Computed values

Calculations on trigonal Fe2Mo3N6 (P-31m, no. 162) with r²SCAN yield a density of 7.20 g/cm³, a cohesive energy of 5.33 eV/atom and a states at Fermi level of 0.276 per eV per atom. With r²SCAN, we obtain for tetragonal Hf5AlSn2 (I4/mcm, no. 140) a density of 11.44 g/cm³, an energy above competing phases of -27 meV/atom, a cohesive energy of 5.69 eV/atom and a states at Fermi level of 0.83 per eV per atom. Calculations on orthorhombic MgAlSbTe (Pmn21, no. 31) with r2SCAN+rVV10 yield a density of 4.00 g/cm³, an energy above competing phases of 49 meV/atom and a cohesive energy of 3.30 eV/atom. With r2SCAN+rVV10, we obtain for orthorhombic SbO(AsO4) (P212121, no. 19) a density of 4.69 g/cm³, an energy above competing phases of -55 meV/atom and a cohesive energy of 4.30 eV/atom. With r²SCAN, we obtain for Mn2FeO4 (C2/c) a density of 4.98 g/cm³, an energy above competing phases of 13 meV/atom and a cohesive energy of 5.14 eV/atom. Calculations on orthorhombic tripotassium vanadate (K3VO4) (Pmn21, no. 31) with r²SCAN yield a density of 2.40 g/cm³, an energy above competing phases of 45 meV/atom and a cohesive energy of 4.65 eV/atom. With r2SCAN+rVV10, we obtain for ZnGa6Al (Pm) a density of 5.68 g/cm³, an energy above competing phases of 32 meV/atom, a cohesive energy of 2.92 eV/atom and a states at Fermi level of 0.21 per eV per atom. With r²SCAN, we obtain for trigonal WN2H (P3m1, no. 156) a density of 8.87 g/cm³, a cohesive energy of 5.31 eV/atom and a states at Fermi level of 0.48 per eV per atom. With r²SCAN, we obtain for rhombohedral CsBaF3 (R-3, no. 148) a density of 4.14 g/cm³, an energy above competing phases of 78 meV/atom and a cohesive energy of 4.65 eV/atom. Calculations on monoclinic molybdenum(V) oxide (Mo2O5) (C2/c, no. 15) with r2SCAN+U yield a density of 5.58 g/cm³, an energy above competing phases of 60 meV/atom and a states at Fermi level of 0.18 per eV per atom. Calculations on BeTa2O4 (Pmn21) (no spin) with r²SCAN yield a density of 9.91 g/cm³ and a cohesive energy of 6.97 eV/atom. With r²SCAN, we obtain for cubic LuThPt2 (Fm-3m, no. 225) a density of 14.96 g/cm³, a cohesive energy of 6.57 eV/atom and a states at Fermi level of 0.794 per eV per atom. Calculations on rhombohedral ZrV2H3 (R-3m, no. 166) with r²SCAN yield a density of 5.66 g/cm³, a cohesive energy of 4.03 eV/atom and a states at Fermi level of 0.323 per eV per atom. With r²SCAN, we obtain for orthorhombic YNiB2 (Pnma, no. 62) a density of 6.01 g/cm³, an energy above competing phases of 121 meV/atom, a cohesive energy of 5.78 eV/atom and a states at Fermi level of 0.51 per eV per atom. With r²SCAN, we obtain for monoclinic Fe7O10 (C2/m, no. 12) a density of 4.94 g/cm³, an energy above competing phases of 79 meV/atom, a cohesive energy of 5.18 eV/atom and a states at Fermi level of 0.28 per eV per atom. With PBE, we obtain for tetragonal beryllium aluminum oxide (BeAl2O4) (P-4, no. 81) a density of 3.54 g/cm³, an energy above competing phases of 141 meV/atom and a cohesive energy of 6.09 eV/atom. As measured, BeAl2O4 (chrysoberyl, Pnma) has a density of 3.73 g/cm³. Calculations on baddeleyite-type NbON (P21/c) with r2SCAN+rVV10 yield a density of 6.39 g/cm³, an energy above competing phases of -77 meV/atom and a cohesive energy of 6.86 eV/atom. With r2SCAN+rVV10, we obtain for orthorhombic KSb3O4Cl2 (Amm2, no. 38) a density of 4.99 g/cm³, an energy above competing phases of 26 meV/atom and a cohesive energy of 3.90 eV/atom. Calculations on Y2AsPO8 (I-4m2) with PBEsol yield a density of 4.557 g/cm³, a mean distance to the nearest neighbour of 1.739 Å, a lattice constant a of 6.985 Å, a lattice constant c of 6.149 Å, a mean distance from P to its 4 nearest neighbours of 1.555 Å and a mean distance from As to its 4 nearest neighbours of 1.701 Å. With r2SCAN+rVV10, we obtain for monoclinic CuFeOF3 (P21, no. 4) a density of 4.84 g/cm³ and a cohesive energy of 4.42 eV/atom. Calculations on trigonal FeTiI4 (P-3m1, no. 164) with r2SCAN+U+rVV10 yield a density of 5.08 g/cm³ and an energy above competing phases of 9 meV/atom. With PBEsol, we obtain for cubic zirconium monocarbide a density of 6.726 g/cm³, a mean distance to the nearest neighbour of 2.336 Å, a lattice constant a of 4.672 Å and a mean distance from the C site to its 6 nearest neighbours of 2.336 Å. When it is measured, the density is 6.73 g/cm³ (cubic, 293 K) and a = 4.7 Å. Calculations on KMgSb (P4/nmm) with PBE yield a density of 3.15 g/cm³ and a cohesive energy of 2.29 eV/atom. With r²SCAN, we obtain for Au3P3H4 (I212121) a density of 6.25 g/cm³ and a cohesive energy of 3.06 eV/atom. Calculations on trigonal SnCSb (P-3m1, no. 164) with r2SCAN+rVV10 yield a density of 5.93 g/cm³, an energy above competing phases of 65 meV/atom, a cohesive energy of 4.60 eV/atom and a states at Fermi level of 0.28 per eV per atom. Calculations on tetragonal SrPdN (P42/mmc, no. 131) with r²SCAN yield a density of 6.15 g/cm³, a cohesive energy of 4.16 eV/atom and a states at Fermi level of 0.397 per eV per atom. With vdW-DF-cx, we obtain for rhombohedral LiSn2Sb2 (R-3m, no. 166) a density of 6.02 g/cm³ and a states at Fermi level of 0.39 per eV per atom. With r2SCAN+rVV10, we obtain for monoclinic Pb2OI2 (C2/m, no. 12) a density of 7.40 g/cm³, an energy above competing phases of 2 meV/atom and a cohesive energy of 3.38 eV/atom. Calculations on tetragonal K2NaAgTe2 (P-4m2, no. 115) with r²SCAN yield a density of 3.99 g/cm³, an energy above competing phases of 15 meV/atom and a cohesive energy of 2.68 eV/atom. Calculations on tetragonal PbCdTeO6 (P42nm, no. 102) with r2SCAN+rVV10 yield a density of 7.72 g/cm³ and a cohesive energy of 3.84 eV/atom. With r²SCAN, we obtain for cubic Ta3N4 (Pm-3m, no. 221) a density of 12.73 g/cm³, an energy above competing phases of 162 meV/atom, a cohesive energy of 7.29 eV/atom and a states at Fermi level of 0.20 per eV per atom. With r²SCAN, we obtain for tetragonal NaCd2 (I4/mmm, no. 139) a density of 5.92 g/cm³ and a states at Fermi level of 0.35 per eV per atom.